formula; space group; case; theory; remark; result; experiment
Ge₂Si; I4₁/amd; (001) in-plane biaxial strain of +3%, no out-of-plane cell relaxation; LAK; -; calculated direct gap Eg,dir 0.759 eV; -
SiSn; Imm2; -; PET-OMAD-S (machine-learned potential); without LO-TO splitting; highest optical phonon frequency at Γ 412 cm⁻¹; -
PbCaBa; P4/nmm; -; PBE with spin-orbit coupling; -; PBE+SOC band gap 0.00 eV; -
TlNaO₂; R-3m; (0001) biaxial strain, ε = -1%; DFT (PBEsol); -; "lowest optical-branch frequency at the BZ center (negative for an imaginary mode) 135.2 cm⁻¹; average κL at 300 K 5.935 W m⁻¹ K⁻¹; lattice thermal conductivity perpendicular to the c axis at 300 K 6.898 W m⁻¹ K⁻¹; c-axis lattice thermal conductivity at 300 K 4.008 W m⁻¹ K⁻¹; mean phonon thermal conductivity κph at 300 K, excluding phonon-isotope scattering 5.942 W m⁻¹ K⁻¹"; -
Rh2O3(II)-type In₂O₃; -; -; HSE06@PBE; -; calculated direct gap Eg,dir 2.160 eV; In2O3 (Ia-3): optical gap 3.7 eV (roughly, the onset of strong absorption, above a weak onset, at an unstated temperature)
RbNdBeO3; P63/mmc; -; r2SCAN meta-GGA; -; "crystal density 5.04 g/cc; energy above the lowest-energy combination of other phases 76 meV atom⁻¹"; -
NiCaAs; P6₃/mmc; -; r2SCAN meta-GGA; -; "smallest eigenvalue of the plasma frequency tensor 1.65 eV; solar absorptance of a flat surface 49 %; quasi-static Q_LSPR (−ε1/ε2) at 633 nm 0.37; reflectivity at 633 nm 52 %; luminous transmittance in daylight (10 nm film) 56 %; reflectance contrast between polarisations at 633 nm 39 points"; -
TaGa2; P6/mmm; -; DFT (PBE); -; volume per atom 16 Å^3/atom; -
Ni₅FeMn₄; P4/m; -; r2SCAN meta-GGA; -; ΔHf -0.2 eV per atom; -
Cr3Mn2ZnSi9; C2; -; HSE06 hybrid DFT; -; calculated smallest direct band-gap energy Eg,dir 1.40 eV; -
cubic Laves phase Ni₂Pu; Fd-3m; -; DFT (PBE); -; "largest site-resolved magnetic moment 4.74 Bohr magnetons; magnetization 1.31 T; Fermi-level spin polarization magnitude 83 %; ferromagnetic stabilization energy relative to the lowest competing magnetic order 25 meV per magnetic atom"; -
MoCsF₄; P2/m; -; r2SCAN meta-GGA; -; ΔHf -2.8 eV per atom; -
Cu₂KS₂; I4/mmm; wavelength: 1064, thickness: 10; PBEsol, from the optical spectrum; -; Drude plasma frequency 2.64 eV; -
MoCl4; P-31m; -; r²SCAN+U+rVV10; -; "largest site-resolved magnetic moment 1.37 Bohr magnetons; magnetization 0.00 T; ferromagnetic stabilization energy relative to the lowest competing magnetic order -2 meV per magnetic atom"; -
TiLi₂N₂; C2/c; -; HSE06 hybrid DFT; -; "calculated smallest direct band-gap energy Eg,dir 2.57 eV; crystal density 3.42 g/cc; energy above the lowest-energy combination of other phases 17 meV atom⁻¹"; -
CoBa₄O₅; P4/nmm; -; r2SCAN meta-GGA; -; "largest site-resolved magnetic moment 2.37 Bohr magnetons; magnetization 0.00 T"; -
rock-salt TiC; Fm-3m; -; DFT (PBEsol); -; B0 267 GPa; bulk modulus 242 GPa (NaCl structure, from elastic constants)
AgNa₂SbS₄; I-42m; -; r2SCAN meta-GGA; -; "crystal density 3.13 g/cc; energy above the lowest-energy combination of other phases 54 meV atom⁻¹"; -
TmCrO4; I41/amd; -; r²SCAN+U; 4f moments left out; "largest site-resolved magnetic moment 0.81 Bohr magnetons; magnetization 0.15 T; ferromagnetic stabilization energy relative to the lowest competing magnetic order 5 meV per magnetic atom"; -
AgNb₃; Pm-3m; fixed W₃Ag cell; DFT (PBEsol); -; "electronic DOS in a window of about ±0.2 eV centered on the Fermi energy 1.100 states/eV per atom; average electron speed at the Fermi level 4.424 10⁵ m/s; ħω_p (directional average) 7.137 eV; orientationally averaged ρλ figure of merit 5.367 10⁻¹⁶ Ω m²"; -
Ga₃P₂Sb; I-4m2; -; DFT (PBEsol); -; "elastic stiffness c33 111.7 GPa; elastic stiffness c44 51.14 GPa; ν_VRH 0.250; calculated Vickers hardness (empirical relation) 6.433 GPa; longitudinal sound velocity vl (polycrystalline) 5.163 km s⁻¹; polycrystalline transverse sound velocity 2.981 km s⁻¹"; -
Al₂MgCS₂; P-3m1; -; DFT (PBE); -; ΔHf -0.6 eV per atom; -
CuAgBaS₂; I-4m2; -; r2SCAN meta-GGA; -; ΔHf -1.0 eV per atom; -
HgF₂; Fm-3m; ε_[111] = -0.8%, uniaxial; MACE-MPA-0 (machine-learned potential); -; "energy relative to the unstrained structure 0.049 meV atom⁻¹; axial stress under uniaxial loading (tensile positive) -0.127 GPa"; -
WZrC; P3m1; -; r2SCAN meta-GGA; -; "electronic DOS in a window of about ±0.2 eV centered on the Fermi energy 0.326 states/eV per atom; average electron speed at the Fermi level 2.204 10⁵ m/s; Hill-averaged shear modulus GH 105.6 GPa; Young's modulus (Voigt–Reuss–Hill average) 275.0 GPa; elastic stiffness c11 399.7 GPa; elastic stiffness c12 153.5 GPa"; -
Eu2ReH7; Fmm2; -; r2SCAN meta-GGA; -; calculated smallest direct band-gap energy Eg,dir 0.19 eV; -
CuNa₂As; Cmcm; -; r²SCAN+rVV10 with independent particles and HSE06's gap, where absorption reaches 1 per μm; by direct transitions alone, 0.34 eV above the indirect gap; E(α = 1 μm⁻¹) 1.62 eV; -
ZrPtGe; F-43m; -; DFT (PBE); -; electron effective mass 1.12 m₀; -
Ti₂PbCaO₆; R3; -; r2SCAN meta-GGA; -; "crystal density 6.11 g/cc; energy above the lowest-energy combination of other phases 30 meV atom⁻¹; E_coh per atom 6.10 eV per atom"; -
rock-salt CaO; Fm-3m; at 8 GPa; DFT (PBEsol); -; "lattice constant a 4.673 Å; crystal density 3.650 g/cc; mean nearest-neighbour distance 2.337 Å; shortest O nearest-neighbour distance 2.337 Å; distance from O to its farthest first-shell neighbor 2.337 Å; volume change -5.865 %"; "CaO (Fm-3m) at ambient pressure: density 3.32 g/cm³ (theoretical density); CaO (cubic, Fm-3m) at ambient pressure: a = 4.811 Å"
Ba2NiH5; I4mm; -; r2SCAN meta-GGA; -; ΔHf -0.5 eV per atom; -
MoWGe₂Si₂; P4/mmm; -; DFT (PBEsol); -; "lowest optical-branch frequency at the BZ center (negative for an imaginary mode) 135.8 cm⁻¹; phonon resistivity ρph perpendicular to c at T = 300 K 21.71 uOhm cm; phonon-induced electrical resistivity in the c direction at 300 K 12.66 uOhm cm; EPC constant λ 0.113; electronic mean free path at T = 300 K 27.57 nm"; -